DFT results

Crystal	Space group	System	observed	Theory	Remark	V/N [A^3/atom]
Ti11CrGa6	P-62m, hexagonal	-	-	DFT-r2SCAN	-	15.9
CoPd3	Cmmm, orthorhombic	-	-	MS0	doubtful: the cell isn't fully relaxed	13.8
Sr2AgReO6	P21/c, monoclinic	-	-	DFT-r2SCAN	-	14.0
Na2Rh2ZrO6	C2/m, monoclinic	-	-	DFT-r2SCAN	-	12.2
LiPd2PtB	P-62m	-	-	DFT-r2SCAN	-	13.6
Hf3Ni2Si4	C2/m, monoclinic	-	-	DFT-r2SCAN	-	14.9
LaO2	I4/mmm, tetragonal	-	-	DFT-HSE06	-	13.5
TaSn3S2Se6	P3m1, trigonal	-	-	rev-vdW-DF2	-	24.5
FeRhIr4	Pmmm	-	-	DFT-r2SCAN	-	13.8
Pd6In2As	P-62m, hexagonal	-	-	DFT-r2SCAN	-	16.5
TlPdO2	Imma	-	-	DFT-PBEsol	-	14.2
ordered Cs0.5Rb0.5VAs2	F-43m, cubic	-	-	optB88-vdW	-	37.0
Sr2IrPt3In4	P-4m2, tetragonal	-	-	DFT-r2SCAN	-	23.0
Zr2S	P63/mmc, hexagonal	external pressure of 7.5 GPa	-	DFT-r2SCAN	-	19.4
ordered ZrTaSi0.5Ge0.5	Imma, orthorhombic	(001) in-plane biaxial strain of +1%	-	DFT-PBEsol	-	18.3
Fe7Al2	P-3m1, trigonal	-	-	DFT-r2SCAN	-	12.0
CsCu6	P-3m1, trigonal	spin-restricted	-	DFT-r2SCAN	-	24.1
TaV2Ge2	P4/mbm, tetragonal	uniaxial [100] strain of +2%	-	MACE-MPA-0 (machine-learned potential)	-	14.9
W6PCl17	C2, monoclinic	-	-	r2SCAN+U+rVV10	-	23.6
Th5Os2Au2	Cmce, orthorhombic	-	-	DFT-r2SCAN	-	26.3
MgPdAuZn5	C2/m	-	-	DFT-PBEsol	-	15.2
TlInS2	C2/c, monoclinic	spin-restricted	TlInS2 (P63/mmc): volume 23.63 Å³/atom (diffraction)	r2SCAN+rVV10	-	27.1
Ta5WTi4	P4/mmm, tetragonal	external pressure of 3 GPa	-	PET-OMat-S (machine-learned potential)	-	17.1
Sb2O3	Pccn	-	volume 16.56 Å³/atom (diffraction)	DFT-PBEsol	-	16.2